[r2SCAN] Ca₂Zn₆Si₃ (#157), neutral Zn(Ca), relative to the pure elements, supercell of 33 atoms (remark: doubtful: it includes the strain energy of another functional's geometry): defect formation energy = 3.48 eV
[HSE12s] hcp Au: lowest optical phonon at the zone centre (negative if imaginary) = 48.92 cm⁻¹
[r2SCAN] YScCSe (P-6m2): field gradient Vzz (C) = 0.28 ×10²¹ V/m², field gradient's asymmetry (C) = 0.00
[r²SCAN + spin-orbit coupling] galena (PbS) (#225), free holes (remark: The undoped crystal's own electrons and holes change the coefficient by 10 μV/K or more up to 10¹⁸ per cm³ at 300 K, up to 10¹⁹ at 600 K and up to 10¹⁹ at 900 K, and the second set's often at heavier doping and lower temperature too. Those values hang on the gap, and on giving electrons and holes the same relaxation time. r2SCAN usually makes a gap too narrow. HSE06 gives these bands a gap of 0.29 eV): highest power factor over relaxation time (with a coefficient of at least 100 microvolt per K, 300 K) = 4.2 ×10¹⁰ W/(m K² s), highest power factor over relaxation time (with a coefficient of at least 100 microvolt per K, 600 K) = 20 ×10¹⁰ W/(m K² s)
[r²SCAN+rVV10] Cs₂RbPuCl₆ (#14): energy above hull = 23 meV/atom, cohesive energy = 3.82 eV/atom, density = 3.69 g/cm³, formation energy with spin-orbit coupling = -2.416 eV/atom
[r2SCAN] CaIr₂B₂ (#70): plasma frequency = 2.44 eV, rms Fermi velocity = 4.86 ×10⁵ m/s, resistivity times mean free path = 41.8 ×10⁻¹⁶ Ω m², lowest plasma frequency = 1.96 eV, highest plasma frequency = 3.01 eV, resistivity times mean free path along best axis = 27.8 ×10⁻¹⁶ Ω m²
[HSE06] Ti₂GeN (#166): lowest optical phonon at the zone centre (negative if imaginary) = 116.7 cm⁻¹
[r2SCAN] Hf₂FeAg (#123): nearest neighbours (Hf–Fe) = 2.73 Å, nearest neighbours (Hf–Ag) = 2.99 Å
[r²SCAN+rVV10] La₂SnTe₅ (#55): electrons per atom (filled shells, Te 5s) = 1.7, band centre from the Fermi level (filled shells, Te 5s) = -11.22 eV, electrons per atom (filled shells, Te 5p) = 4.4, band centre from the Fermi level (filled shells, Te 5p) = -2.74 eV
[MACE-MPA-0 (machine-learned potential)] Hf4AlB2Te (P-6m2): bulk modulus = 137 GPa
[r²SCAN+U] CuPtTeO₆ (#15): nearest neighbours (Te–O) = 1.93 Å, nearest neighbours (Cu–O) = 1.98 Å, nearest neighbours (Pt–O) = 1.99 Å
[HSE06] Ge(SeO3)2 (P21/c), Al on Ge's site: transition level above valence band (0/-1) = 0.78 eV, transition level below conduction band (0/-1) = 5.05 eV
[r2SCAN] Er₂CuGe₄O₁₂ (#2): hole mass (at 25° from [1−11]) = 2.3 m_e, hole mass (at 10° from [10−1]) = 2.8 m_e, hole mass (at 15° from b) = 25 m_e
[r2SCAN] Sc₃Hf₅P₈ (#166): absorption of a small sphere in water (400 to 700 nm) = 16 μm²/μm³, absorption of a small sphere in water (700 to 1350 nm) = 13 μm²/μm³
[HSE06 + spin-orbit coupling] Ba₂TiSnO₆ (#225), conduction electrons: Seebeck coefficient at 300 K (doping 1e+18 per cm³) = -472 μV/K, Seebeck coefficient at 300 K (doping 1e+19 per cm³) = -279 μV/K, Seebeck coefficient at 300 K (doping 1e+20 per cm³) = -124 μV/K
[r²SCAN + spin-orbit coupling] Zn₂SnTe₄ (#111) (remark: The undoped crystal's own electrons and holes change the coefficient by 10 μV/K or more up to 10¹⁹ per cm³ at 300 K, up to 10²⁰ at 600 K and up to 10²⁰ at 900 K, and the second set's often at heavier doping and lower temperature too. Those values, of which some even have their sign reversed, hang on the gap, and on giving electrons and holes the same relaxation time. r2SCAN usually makes a gap too narrow. HSE06 gives these bands a gap of 0.19 eV): undoped Seebeck coefficient with scattering by density of states (300 K) = -130 μV/K, undoped Seebeck coefficient with scattering by density of states (600 K) = -117 μV/K, undoped Seebeck coefficient with scattering by density of states (900 K) = -108 μV/K
[r2SCAN] Sr₂Cu₃InGa₄ (#115): calculated band gap = 0.00 eV
[r2SCAN] Mg₄PAsI₂ (#10) (remark: doubtful): mean electronic relative permittivity = 6.586, long-wavelength refractive index (mean over directions) = 2.566
[WC] BaLaNO (R3m): calculated smallest direct gap = 0.899 eV
[r2SCAN] Sr₂Au₄InSn₃ (#115): nearest neighbours (Au–Sn) = 2.68 Å, nearest neighbours (Au–In) = 2.80 Å, nearest neighbours (Sr–Sn) = 3.55 Å
[r²SCAN with HSE06 band edges] bixbyite Y₂O₃, As(Y), Wyckoff position 8a (0, 0, 0): zero phonon line (hole capture at charge -2) = 3.94 eV, relaxation energy (hole capture at charge -2) = 1.11 eV, mean phonon energy (hole capture at charge -2) = 47 meV, lower bound on the Huang Rhys factor (hole capture at charge -2) = 23.6, classical barrier to nonradiative capture (hole capture at charge -2) = 1.81 eV, emission peak if radiative (hole capture at charge -2) = 2.83 eV
[optB86b-vdW] Ruddlesden-Popper Sr₂SnO₄ (#139), uniaxial strain ∥ [110]: -1%: calculated band gap = 2.97 eV; vs measured: unstrained Sr2SnO4 (Cmce): optical gap = 4.6 eV (roughly, at an unstated temperature, by optical absorption)
[r2SCAN] CrNi₁₄Ir (#38): volume = 11.0 Å³/atom
[r²SCAN+U] CaMnF4 (C2/c): other spins edge below the valence band top = 2.66 eV, other spins edge above the conduction band bottom = 0.70 eV